Calculated properties

hexagonal CsZnSb (space group P63/mmc), element: Cs; PBEsol, harmonic; edge ratio ν_high/ν_low of the lowest-frequency vibrational band gap calculated with PBEsol (1 if no gap opens): 1.2; phonon zero-point energy (ZPE) with the PBEsol functional: 17.4 meV per atom; vibrational entropy at 298 K (PBEsol): 148.8 J/(mol K); Cs-projected mean phonon frequency from PBEsol: 51 cm⁻¹; PBEsol average force constant of cesium: 21 N/m; DFT-PBEsol per-axis ⟨u²⟩^(1/2) of Cs at T = 0 K: 0.052 Å
CoCu2Al (space group P4/mmm); PBEsol; minimum optical phonon frequency ω_min at the Γ point (imaginary modes negative): 175.8 cm⁻¹; coefficient of linear expansion at 300 K averaged over the three principal axes: 11.72 ppm/°C; macroscopic Grüneisen parameter at 300 K: 1.852; isobaric heat capacity C_p at T = 300 K: 93.96 J/(mol K); S(298.15 K): 109.48 J/(mol K)
Ti4C3N (space group Pm-3m); PBEsol, quasi-harmonic to first order, at constant pressure, with the electrons' part, if any; PBEsol specific heat at constant pressure at 300 K: 138.4 J/(mol K)
cubic GaB3As4 (space group P-43m); PBEsol; coefficient of linear expansion at 300 K averaged over the three principal axes: 4.989 ppm/°C; macroscopic Grüneisen parameter at 300 K: 0.841; isobaric heat capacity C_p at T = 300 K: 155.84 J/(mol K); S(298.15 K): 162.72 J/(mol K)
orthorhombic Zn5Al (space group Cmmm); r2SCAN, quasi-harmonic to first order, at constant pressure; r2SCAN-calculated heat capacity Cp at 300 K: 154.8 J/(mol K)
monoclinic Pr4Sc3Rh5O18 (space group P21/c); a learned potential, harmonic, at constant volume, on a structure that the potential relaxed and DFT didn't; harmonic heat capacity at 298 K by a learned potential: 573 J/(mol K)
tetragonal ordered Sn0.5Ge0.5O2 (space group I41/a); PBEsol; minimum optical phonon frequency ω_min at the Γ point (imaginary modes negative): 111.9 cm⁻¹; coefficient of linear expansion at 300 K averaged over the three principal axes: 6.718 ppm/°C; macroscopic Grüneisen parameter at 300 K: 1.246; isobaric heat capacity C_p at T = 300 K: 55.44 J/(mol K); S(298.15 K): 53.01 J/(mol K)
tetragonal SnAs (space group I4mm); r2SCAN with the coupling to phonons; γ (r2SCAN): 1.69 mJ/(mol K²) [expt.: SnAs (Fm-3m): Sommerfeld coefficient = 2.18 mJ/(mol K²)]
Li4MoRh6Sb6 (space group Im-3m); a learned potential, quasi-harmonic to first order, at constant pressure, on a structure that the potential relaxed and DFT didn't; constant-pressure heat capacity at 300 K from a machine-learning potential: 403 J/(mol K)
Y3Cu3Sb4 (space group I-43d), element: Sb; a learned potential, harmonic, on a structure that the potential relaxed and DFT didn't; ω_upper/ω_lower of the lowest phonon gap (MLIP, 1 if none): 1; zero-point energy from a machine-learned potential: 26.1 meV per atom; MLIP vibrational entropy S_vib at 298 K: 367 J/(mol K); MLIP-predicted mean antimony phonon frequency: 129 cm⁻¹; 1D u_rms (Sb, 298 K, ML potential): 0.074 Å
L12 Pt3Sn, at 6 GPa; PBEsol; minimum optical phonon frequency ω_min at the Γ point (imaginary modes negative): 98.75 cm⁻¹; coefficient of linear expansion at 300 K averaged over the three principal axes: 9.590 ppm/°C; macroscopic Grüneisen parameter at 300 K: 2.929; isobaric heat capacity C_p at T = 300 K: 100.12 J/(mol K); S(298.15 K): 166.84 J/(mol K)
orthorhombic SrCaPd4P4 (space group Cmmm); PET-OMAD-S (machine-learned potential); coefficient of linear expansion at 300 K averaged over the three principal axes: 15.11 ppm/°C; macroscopic Grüneisen parameter at 300 K: 2.275; isobaric heat capacity C_p at T = 300 K: 238.2 J/(mol K); S(298.15 K): 323.4 J/(mol K)
rock-salt NaF (space group Fm-3m); PBEsol; coefficient of linear expansion at 300 K averaged over the three principal axes: 31.79 ppm/°C; macroscopic Grüneisen parameter at 300 K: 1.568; isobaric heat capacity C_p at T = 300 K: 47.20 J/(mol K); S(298.15 K): 51.24 J/(mol K) [expt.: linear thermal expansion coefficient = 36 10⁻⁶/K (293 K), Grüneisen parameter = 1.51 (298 K), heat capacity = 46.8 J/(mol K) (298 K), standard entropy = 51.3 J/(mol K) (villiaumite)]
rhombohedral NaGeBr3 (space group R-3); PBEsol, harmonic; edge ratio ν_high/ν_low of the lowest-frequency vibrational band gap calculated with PBEsol (1 if no gap opens): 1; phonon zero-point energy (ZPE) with the PBEsol functional: 18.1 meV per atom; vibrational entropy at 298 K (PBEsol): 240.0 J/(mol K); PBEsol harmonic phonon heat capacity C_V at 298 K: 122.0 J/(mol K)
PdZnF6 (space group R-3); PET-OMAD-S (machine-learned potential); minimum optical phonon frequency ω_min at the Γ point (imaginary modes negative): 131.7 cm⁻¹; coefficient of linear expansion at 300 K averaged over the three principal axes: 21.91 ppm/°C; macroscopic Grüneisen parameter at 300 K: 0.757; isobaric heat capacity C_p at T = 300 K: 168.00 J/(mol K); S(298.15 K): 189.20 J/(mol K)
trigonal BaReO3Cl3 (space group P31c); a learned potential, harmonic, on a structure that the potential relaxed and DFT didn't; ω_upper/ω_lower of the lowest phonon gap (MLIP, 1 if none): 1.27; zero-point energy from a machine-learned potential: 51.9 meV per atom; MLIP vibrational entropy S_vib at 298 K: 243.2 J/(mol K)